antifluorite Na2S (space group Fm-3m)
functional: B3LYP
theoretical minimum direct band gap: 3.980 eV

zinc-blende AlAs (space group F-43m), at 2 GPa
functional: GGA-PBEsol
theoretical minimum direct band gap: 2.100 eV
observed: AlAs (zincblende, F-43m) at ambient pressure: smallest direct gap 3.02 eV (300 K, earlier measurement quoted from literature)

2H-SnS2, [1-100] axis strained by -3.6%, remaining dimensions unchanged
functional: PBE+D3(BJ)
theoretical minimum direct band gap: 1.869 eV
observed: unstrained SnS2 (CdI2 type, P-3m1): smallest direct gap 2.88 eV (single crystal, forbidden direct transitions, optical absorption)

Sc2GaN3 (space group Immm)
functional: HSEsol
theoretical minimum direct band gap: 2.808 eV

Cs2PbCl6 (space group Fm-3m), +2.4% biaxial strain in the (001) plane, other dimensions held
functional: PBEsol+D3(BJ)
theoretical minimum direct band gap: 1.346 eV

ZnO, +2.4% biaxial strain parallel to (0001)
functional: GGA-PBEsol
theoretical minimum direct band gap: 0.745 eV
observed: unstrained ZnO (wurtzite, P63mc): band gap 3.38 eV

CaAl2Si2-type BaMg2As2 (space group P-3m1)
functional: HSE06@PBE
theoretical minimum direct band gap: 2.243 eV

zuktamrurite (FeP2)
functional: GW (G0W0@PBE)
theoretical minimum direct band gap: 0.986 eV

SrMg2N2 (space group P-3m1), [11-20] axis strained by +1.6%, remaining dimensions unchanged
functional: HSE06@PBE
theoretical minimum direct band gap: 2.865 eV

ordered Ge0.5Si0.5O2 (space group P312)
functional: PBE0
theoretical minimum direct band gap: 7.121 eV

B6O (space group R-3m), -1% biaxial strain parallel to (0001)
functional: HSE06@PBE
theoretical minimum direct band gap: 2.880 eV

rock-salt SrO (space group Fm-3m), +1% biaxial strain in the (111) plane, other dimensions held
functional: HSE06@PBE
theoretical minimum direct band gap: 5.105 eV
observed: SrO (Fm-3m): smallest direct gap 5.79 eV (at X, at an unstated temperature, by optical measurements, on a single crystal)

wurtzite GeC (space group P63mc)
functional: WC
theoretical minimum direct band gap: 2.793 eV

K2CdF2Br2 (space group P4/mmm)
functional: DFT-LDA
theoretical minimum direct band gap: 3.413 eV

GaAs, uniaxially strained by +2.4% along [110]
functional: GGA-PBEsol
theoretical minimum direct band gap: 0.253 eV
observed: unstrained GaAs (F-43m): band gap 1.43 eV (bulk)

K2Sb2HfS6 (space group P-3)
functional: HSEsol
theoretical minimum direct band gap: 2.474 eV